## ThRu2P2 (space group Pnma)
r²SCAN results
cell volume per atom: 16.4 Å^3/atom

## HgGa2GeAs4 (space group I-4)
HSE06 results
cell volume per atom: 24.1 Å^3/atom

## Hf3NbNi2 (space group Fmm2)
r²SCAN results
cell volume per atom: 17.1 Å^3/atom

## zinc-blende BeSe
HSE06 results
cell volume per atom: 17.1 Å^3/atom

## Ti5Mo (space group P-3m1)
MACE-MPA-0 (machine-learned potential) results
cell volume per atom: 16.6 Å^3/atom

## AlInGa2S4Se2 (space group P1)
r²SCAN results
cell volume per atom: 24.1 Å^3/atom

## Cs2HgSn3S8 (space group P212121)
LDA results
cell volume per atom: 27.8 Å^3/atom
measured: volume 30.25 Å³/atom (293 K, diffraction)

## AuIn (space group P63/mmc)
r²SCAN results
cell volume per atom: 22.3 Å^3/atom

## Lu6UO12 (space group R-3)
r²SCAN results
cell volume per atom: 13.3 Å^3/atom

## Ba3La6CoCu2 (space group P-31m)
PBEsol results
cell volume per atom: 36.1 Å^3/atom

## TaCu2Al (space group P4/mmm)
PBEsol results
cell volume per atom: 13.6 Å^3/atom

## Mn6O5F7 (space group C2)
r2SCAN+U results
cell volume per atom: 11.4 Å^3/atom

## TiAg (space group Pm-3m)
HSE06 results
cell volume per atom: 17.7 Å^3/atom
measured: TiAg (P4/mmm): volume 17.17 Å³/atom (diffraction)

## mullite-type BiMn2O5
r2SCAN+U results
cell volume per atom: 11.7 Å^3/atom
measured: volume 11.59 Å³/atom (diffraction)

## Ti4Ni3PtGe4 (space group P-43m)
PET-OMAD-S (machine-learned potential) results
cell volume per atom: 15.3 Å^3/atom

## Y3BiTi4O14 (space group C2/c)
PBEsol results
cell volume per atom: 11.7 Å^3/atom

## Nb3Sb (space group Pm-3n)
r²SCAN results
cell volume per atom: 18.4 Å^3/atom
measured: volume 18.24 Å³/atom (diffraction)

## Ti2MoC2N (space group Imm2)
HSE06 results
cell volume per atom: 9.8 Å^3/atom

## MnPd3 (space group I4/mmm)
r²SCAN results
cell volume per atom: 14.9 Å^3/atom

## griceite (LiF)
r2SCAN+rVV10 results
cell volume per atom: 7.8 Å^3/atom
measured: volume 8.17 Å³/atom (diffraction)

## orthorhombic LuNiO3
r²SCAN results
cell volume per atom: 10.2 Å^3/atom
measured: LuNiO3 (P21/c): volume 10.31 Å³/atom (diffraction)

## Mg2RhZn6 (space group P4_2/mnm)
r²SCAN results
cell volume per atom: 14.7 Å^3/atom

## Cs7Np3O6Cl12 (space group I-43d)
r2SCAN+rVV10 results
cell volume per atom: 29.4 Å^3/atom

## LaPS (space group Pnma)
r²SCAN results
cell volume per atom: 23.3 Å^3/atom

## Li2CuI3 (space group Cc)
r2SCAN+rVV10 results
cell volume per atom: 30.0 Å^3/atom

## SrIrAl4Si2 (space group P4/mmm)
LDA results
cell volume per atom: 17.9 Å^3/atom

## Sc2IrGa (space group Fm-3m)
r²SCAN results
cell volume per atom: 17.6 Å^3/atom

## Pt3In0.75Zr0.25 (space group Pm-3m), random alloy
r²SCAN results
cell volume per atom: 16.2 Å^3/atom

## YSc2Cu (space group Cmcm)
r²SCAN results
cell volume per atom: 23.2 Å^3/atom

## V2Ni9Ga (space group P4/mmm)
r²SCAN results
cell volume per atom: 10.9 Å^3/atom

## Ti4Mo3 (space group C2/m)
PET-OMat-S (machine-learned potential) results
cell volume per atom: 16.2 Å^3/atom

## Zr3TaC2N2 (space group R-3m)
r²SCAN results
cell volume per atom: 12.0 Å^3/atom